Calculated properties

compound & symmetry & system & theory & result & experimental value \\
\hline
MnGa₂Al₆ & P6̄2m, No. 189 & - & PBEsol+DMFT & maximum dynamically screened moment of a d shell in the paramagnetic state 0.272 μB; largest instantaneous d-electron local moment 1.846 μB; quasiparticle mass renormalisation 1.135 & - \\
CuGaTeSe & Cc, No. 9 & Mg-on-Cu substitution (Mg_{Cu}) & r2SCAN+rVV10 with HSE06 band edges & (+/0) thermodynamic transition level above the valence band edge 1.35 eV; (+/0) thermodynamic transition level below the conduction band edge 0.01 eV & - \\
MgPd₂Ag₆ & C2/m, No. 12 & - & r2SCAN & CIE 1976 lightness 83; color coordinate a* 6; CIE b* 8; CIELAB chroma C* 11 & - \\
zinc-blende GaAs & F-43m & Cu on Ga's site next to Zn on Ga's site & r2SCAN & energy of the lowest-lying structure found with net charge -3 and pair distance 5.67 Å, referenced to the closest pair -0.18 eV & - \\
4H-carborundum & - & - & r2SCAN & a-axis thermal pressure coefficient at 300 K 1.7 MPa/K; thermal pressure coefficient along the b axis at 300 K 1.7 MPa/K; thermal pressure coefficient along the c axis at 300 K 1.6 MPa/K & - \\
HfTiGe2O8 & Imm2 & - & HSE06 & longest Ge–neighbour distance in the first coordination sphere 2.005 Å & - \\
Ti8VCr3Sn4 & P-43m & - & r2SCAN & maximum atomic magnetic moment μ_max 3.31 μB; spontaneous magnetization 0.04 T; spin polarization ratio at the Fermi energy (absolute value) 86 % & - \\
zinc orthosilicate-IV & - & - & r2SCAN & volume per atom 11.5 Å³ per atom & Zn2SiO4 (R-3): volume = 12.42 Å³/atom (diffraction) \\